cubic intermetallic Pd$_2$AuZn (110) [Fm$\bar{3}$m], 4.4 Å film / r²SCAN / work function: 5.02 eV
mohite (dicopper tin trisulfide), (010) slab, top layer S, then 2 Cu / r²SCAN / work function: 5.57 eV
NbPd [P4/mmm], (110) surface, 9.8 Å film / TASK / work function: 3.72 eV
trigonal palladium germanide (Pd$_{25}$Ge$_9$) [P$\bar{3}$], (10$\bar{1}$1) slab, top layer 3 Pd, then Pd / r²SCAN / work function: 4.68 eV
hexagonal ZnO (zinc oxide) [P6$_3$mc], (10$\bar{1}$0) slab, top layer a half-occupied layer of ZnO, then ZnO / r²SCAN / work function: 4.75 eV [experimental value: ZnO (wurtzite, P63mc): work function = 4.5 eV ((10-10) face, 100 K, photoelectron spectroscopy)]
Li2MgIr [P-43m], (100) surface, ending in 2 Li over 2 Ir / r²SCAN / work function: 3.57 eV
tetragonal barium platinum silicide (BaPtSi$_3$) [I4mm], (110) slab / r²SCAN / work function: 3.43 eV
A15 V$_3$Sb (111) / r²SCAN / work function: 4.03 eV
hexagonal intermetallic Au$_2$Sn$_3$ (0001) [P6$_3$/mmc], 19.7 Å film / rev-vdW-DF2 / work function: 4.37 eV
intermetallic Mg$_3$Ir$_2$PdIn$_3$, (10$\bar{1}$0)-oriented film, about 13 Å thick (on the ordered crystal's own axes) / LDA / work function: 4.05 eV
MnB [I41/amd], (001) surface / r²SCAN / work function: 3.67 eV
corundum-type vanadium sesquioxide (11$\bar{2}$0) / r²SCAN / work function: 4.30 eV [experimental value: V2O3 (R-3c): work function = 4.9 eV (average for clean surface)]
orthorhombic intermetallic Ta$_3$MnRu$_4$ (010) [Pmmm], top layer TaMnRu$_2$, then Ta$_2$Ru$_2$ / r²SCAN / work function: 4.62 eV
cubic erbium platinum antimonide (ErPtSb) [F$\bar{4}$3m], (100) slab, top layer a half-occupied layer of Pt, then ErSb / r²SCAN / work function: 3.78 eV
tetragonal intermetallic Fe$_4$Co$_3$Pd (100) [I4/mmm], 5.8 Å film / HISS / work function: 4.55 eV
MnPtSb [F-43m], (111) surface, ending in Mn over Pt / r²SCAN / work function: 3.51 eV